Computed values

formula & space group & observed & functional & energy of formation [eV/atom] \\
\hline
cubic Ce3Ru4Sn13 & No. 223 & - & r²SCAN & -0.4 \\
Li2BeF4 & R-3 & formation enthalpy -2273 kJ/mol, or -3.365 eV/atom (298 K, Kubaschewski's thermochemical tables) & LDA & -3.3 \\